First-principles data

| compound | space group | system | functional | remark | result | observed |
|---|---|---|---|---|---|---|
| 1T-VTe2 | - | applied [1-100]–[11-20] shear of +4.5% | HSE06+D3(BJ) | - | total magnetic moment per atom 0.42 μB per atom | - |
| ordered Cd0.5Zn0.5Te | P-4m2, No. 115 | Te-site vacancy, Δμ at the growth limit of lowest defect ΔH_f | r2SCAN+rVV10 with HSE06 band edges | - | formation energy (E_F = E_g/2) 1.62 eV | - |
| NbWGe2Si2 | C2/m, No. 12 | - | PET-OMAD-S (machine-learned potential) | - | mean atomic volume 14.6 Å³ per atom | - |
| NaAlSi3O8 | P-1 | - | a learned potential, at 300 K with vibrations, on a structure that the potential relaxed and DFT didn't | - | volume at 300 K from a machine-learned potential including vibrational effects 12.77 Å³ per atom | volume = 12.69 Å³/atom (13 K, diffraction) |
| MgMoO4 | P2/c, No. 13 | - | HSE06 | - | optical permittivity ε_opt 4.02; refraction index 2.01; Δn 0.264; reflectance R (hν < E_g) 0.112; α_e 8.77 Å³ per formula unit | MgMoO4 (C2/m): refractive index = 1.84 (powder, at 589 nm, greatest principal value, grain immersion in white light) |
| C30H26Cu3N4O10 (010) | P-1, No. 2 | outermost layer H (out of 4 H), subsurface half a plane of H, C, C, half a plane of H, C, 3 H (out of 4 H) and C, from the bulk band edges | r2SCAN+rVV10 | - | surface electron affinity (EA) 3.67 eV | - |
| La2TiIr3P4 | P-4m2, No. 115 | - | r²SCAN | - | reflectance (λ = 450 nm) 43 %; reflectance (λ = 550 nm) 45 %; reflectance (λ = 633 nm) 40 %; reflectance (λ = 650 nm) 40 % | - |
| La2PtPd (11-20) | R-3m, No. 166 | slab thickness = 6.3 Å | r²SCAN | - | work function 2.99 eV | - |
| MgGaRhO4 | Imma, No. 74 | electron transport | r2SCAN+SOC | The undoped crystal's own electrons and holes change the coefficient by 10 μV/K or more up to 10¹⁸ per cm³ at 900 K, and the second set's often at heavier doping and lower temperature too. Those values hang on the gap, and on giving electrons and holes the same relaxation time. r2SCAN usually makes a gap too narrow. HSE06 gives these bands a gap of 2.60 eV | S at carrier concentration 1e+18 cm⁻³ and T = 900 K -598 μV/K; S at carrier concentration 1e+19 cm⁻³ and T = 900 K -415 μV/K; S at carrier concentration 1e+20 cm⁻³ and T = 900 K -240 μV/K; S at carrier concentration 1e+21 cm⁻³ and T = 900 K -131 μV/K | - |
| Mo4Pd5Pt3 | C2, No. 5 | - | TPSS | - | theoretical bandgap 0.00 eV | - |
| YAuTe2 | Cm | - | HSE06 | - | theoretical bandgap 1.08 eV | - |
| LaNiRhZn | R3m, No. 160 | - | r²SCAN | - | compression modulus 73 GPa | - |